r2SCAN+rVV10 run on glassy ZnO–In2O3–SnO2 (82 mol% ZnO, 9.3 mol% In2O3, 8.7 mol% SnO2) (remark: a learned potential made the glass; this method failed its lab check; its conductivities tend to be low) finished: Allen-Feldman thermal conductivity at 100 K = 0.473 W m-1 K-1, Allen-Feldman thermal conductivity at 150 K = 0.606 W m-1 K-1, Allen-Feldman thermal conductivity at 200 K = 0.694 W m-1 K-1, Allen-Feldman thermal conductivity at 250 K = 0.753 W m-1 K-1, Allen-Feldman thermal conductivity at 400 K = 0.841 W m-1 K-1, Allen-Feldman thermal conductivity at 500 K = 0.866 W m-1 K-1
r2SCAN+U run on Mn2TiO4 (manganese orthotitanate) [P4322, #95] finished: enthalpy of formation = -2.59 eV per atom; vs expt.: formation enthalpy -2.5911 eV/atom (tetragonal, 298 K)
r²SCAN run on F7LaSn [P21/c, #14] finished: electron Fröhlich coupling constant = 5.35, e⁻ polaron binding energy = 259 meV, electron polaron effective mass = 4.5 m_0, mean polar LO phonon energy = 45 meV
HSE06 run on PbS (lead(II) sulfide) [P63/m, #176] finished: calculated lowest direct bandgap = 2.26 eV, calculated band gap with SOC = 1.54 eV, calculated lowest direct energy gap with spin–orbit effects = 1.62 eV; vs expt.: PbS (galena, Fm-3m): band gap 0.4 eV; PbS (rocksalt, Fm-3m): smallest direct gap 0.41 eV (300 K, direct)
r²SCAN run on BaK2O7Pa2 [I4/mmm, #139] finished: abs(CQ) for Ba = 4.39 MHz, highest Ba NQR frequency = 2.19 MHz, EFG Vzz (Pa) = 3.17 ×10²¹ V/m², ηQ(Pa) = 0.00
HSE06 run on RbKRh2O4 [P-6m2] finished: calculated lowest direct bandgap = 3.50 eV, calculated band gap with SOC = 3.20 eV
r²SCAN run on BaCaIn4Mg2 [R-3m, #166] finished: interband imaginary permittivity ε″ at 0.5 eV = 43, interband imaginary permittivity ε″ at 0.75 eV = 41, interband imaginary permittivity ε″ at 1 eV = 45, interband imaginary permittivity ε″ at 1.25 eV = 45, interband imaginary permittivity ε″ at 1.5 eV = 37, interband imaginary permittivity ε″ at 2 eV = 27
r2SCAN+U run on AgCoF6Ni [C2/c, #15] finished: electron DOS mass mde = 14 m_0, effective density of states in the conduction band at room temperature = 1.3e+21 cm^-3, ΔE to next CB (same spin) = 0.00 eV, valence-band hole effective mass = 4.8 m_0, m*_DOS,h = 6.2 m_0, effective density of states at the valence band edge at room temperature = 3.9e+20 cm^-3
HSE06 run on AlB2-type WB2 [P6/mmm] finished: calculated bandgap = 0.00 eV; vs expt.: WB2 (P63/mmc): band gap 0 eV (metallic, no gap)
r²SCAN run on HfO7Si2Sn [C2, #5], 119Sn Mössbauer effect finished: isomeric shift of Sn referred to CaSnO3 or SnO2 = 4.27 mm/s, quadrupolar splitting for Sn = -1.29 mm/s, EFG Vzz (Sn) = 14.9 ×10²¹ V/m², ηQ(Sn) = 0.53
r²SCAN run on (010)-oriented Ge4La3Ni2 surface [C2/m, #12], Ge4La3Ni2 termination above Ge4La3Ni2 finished: Δz of surface Ni (positive away from the slab center) = -0.31 Å
r²SCAN run on YZr11 [P6/mmm, #191] finished: R at λ = 450 nm = 58 %, R at λ = 550 nm = 58 %, R at λ = 633 nm = 61 %, R at λ = 650 nm = 61 %